Calculated properties

Compound, Space group, System, experiment, Functional, Remark, Result
orthorhombic Y₃ReB₇, Cmcm, -, -, r²SCAN, -, orbital-resolved DOS at E_F for Y 4d (eV⁻¹ per Y atom) 0.37; orbital-resolved DOS at E_F for Re 5d (eV⁻¹ per Re atom) 1.10; orbital-resolved DOS at E_F for B 2p (eV⁻¹ per B atom) 0.13
rhombohedral BiI3, R-3, -, volume = 42.23 Å³/atom (diffraction), RPBE, it relaxed far from the starting structure, volume 61.5 A^3/atom
orthorhombic Pd₂Cu₇Al₂Sn, Imm2, -, -, HSE, doubtful: it includes the strain energy of another functional's geometry, ΔH_mix relative to Pd₂Cu₇Sn₃ (Imm2) and Pd₂Cu₇Al₃ (Imm2) 6.150 meV atom⁻¹
BaCu2Si2O7, Pnma, -, -, r²SCAN, -, K/G 2.18; longitudinal sound velocity 5.75 km/s; S-wave velocity V_S 3.07 km/s; mean sound speed 3.43 km/s; Debye temperature T_D 434 K; theoretical minimum κ_L 1.2 W/(m K)
bixbyite In2O3, Ia-3, Hf on In's site next to interstitial F, -, HSE, Hf_In–F_i can rearrange into a lower defect; F_i(+1) can rearrange into a lower defect; F_i can rearrange into a lower defect, "E_b (Fermi level at the host's own trapped hole's level, positive means attraction) 0.35 eV"
tetragonal KLiSe, P4/nmm, "neutral point defect V(K), potassium-rich environment", -, r²SCAN, -, E_f (unrelaxed) 3.33 eV
TlInThCl6, P-31c, -, -, r2SCAN+rVV10 shifted to the HSE06 gap, -, energy at which direct absorption first reaches 1 per micrometre 4.70 eV; theoretical absorption onset relative to the band gap 0.19 eV; energy at which direct absorption first reaches 10 per micrometre 4.93 eV; direct absorption coefficient at 589 nm 0.00 per μm; photovoltaic efficiency limit of a 0.5 μm film from direct optical transitions 0.0 %
tetragonal Mg₃GeTe₄, I4̄2m, -, -, r2SCAN+rVV10 and r2SCAN, -, electron Fröhlich coupling constant 0.986; electron polaron binding energy 23 meV; electron polaron effective mass 0.60 m_0; average LO phonon energy 22 meV
orthorhombic KGeON, Pca2₁, absolute temperature 600 K, -, r²SCAN, -, heat-carrier mean free path (median) 14 nm; median speed of heat-carrying phonons 3.0 km/s; κ-weighted median phonon relaxation time 3.7 ps
Sb/amorphous ZrO₂ gate stack, -, -, -, r²SCAN, a learned potential made the glass, work function of the separated electrode 4.34 eV; unrelaxed work of adhesion 0.275 J/m2
cubic CsAuSiTe₃, P2₁3, -, -, r2SCAN+rVV10, -, heat of formation -0.39 eV atom⁻¹
Eu2AtBr3, P63mc, -, -, HSE, -, theoretical direct gap E_g^dir 3.12 eV; theoretical energy gap including spin-orbit interaction 2.85 eV
TiTa4W5, P4/mmm, -, -, r²SCAN, -, "ε″ (interband, 3 eV) 17; ε″ (interband, 5 eV) 22"
Hg5SeTe4, I-4m2, -, -, Stillinger-Weber (force field), -, bulk modulus B 44 GPa
Zr5Si2Te, I4/mcm, -, -, r²SCAN, -, stiffness coefficient c11 267 GPa; stiffness coefficient c12 64.2 GPa; stiffness coefficient c13 77.6 GPa; stiffness coefficient c33 210 GPa; stiffness coefficient c44 85.2 GPa; stiffness coefficient c66 82.7 GPa
rhombohedral CsScSe₂, R3̄m, -, -, r2SCAN+SOC, -, SOC-induced split-off energy of the valence band 0.42 eV; VB spin splitting 0.00 meV; spin-splitting parameter α of the valence band 0.00 eV Å; conduction-band spin splitting 0.00 meV; conduction band spin splitting parameter α_c 0.00 eV Å